Calculated properties

Within the Hubbard-I limit (on PBEsol, with multiplets scaled to measurement), L21 InAg2Ho is found to have a valency of the f-element ion within the Hubbard-I approximation of 3 and an energy to transfer an electron from the valence band to the f shell (Hubbard-I) of 2.2 eV.
Within PBEsol+DMFT at 600 K with a fixed double counting, paramagnetic, L10 PdFe (double counting: fixed, kelvin: 600) is found to have a paramagnetic DMFT band gap of 0.0 eV, a maximum persistent local moment μ_loc (one Cartesian component, paramagnetic DMFT) of 2.8 Bohr magnetons and a highest DMFT-calculated instantaneous local moment along the quantization axis of 2.93 Bohr magnetons.
Within r²SCAN, orthorhombic perovskite ScLaO3 is found to have a net magnetization of 0.00 μ_B/atom.
Within GGA-PBE, a two-dimensional structure of SnW2S5Se is found to have a D(E) averaged from about 0.2 eV below to about 0.2 eV above EF of 0.230 states/eV per atom.
Within r²SCAN+rVV10, BiBa2SbF2 (P-4m2) is found to have a cell volume per atom of 29.2 Å³/atom.
Within PBEsol+DMFT at 600 K, paramagnetic, rock-salt MnO (double counting: following, kelvin: 600) is found to have a paramagnetic DFT+DMFT gap of 2.9 eV, a maximum persistent local moment μ_loc (one Cartesian component, paramagnetic DMFT) of 4.8 Bohr magnetons and a highest DMFT-calculated instantaneous local moment along the quantization axis of 4.85 Bohr magnetons. In experiments on MnO (Fm-3m), the band gap is 3.9 eV.
CuLiS (F-43m) was studied in GGA-PBE, where its K0 equals 67 GPa.
A two-dimensional structure of Ga2SeS was studied in r²SCAN (remark: doubtful: it includes the strain energy of another functional's geometry), where its formation energy equals -0.71 eV atom⁻¹.
NbCu3Se2S2 (Cmm2) was studied in r²SCAN+rVV10, where its formation energy equals -0.64 eV atom⁻¹.
Within the Hubbard-I limit (on PBEsol, with multiplets scaled to measurement), Yb3Al2O5F2 (I4/mmm) is found to have a valency of the f-element ion within the Hubbard-I approximation of 2.
CrVB4 (P6/mmm) (no spin) was studied in r²SCAN, where its cell volume per atom equals 7.6 Å³/atom.
T1-phase NbNaO3 (Cmcm) was studied in GGA-PBE, where its net magnetization equals 0.00 μ_B/atom.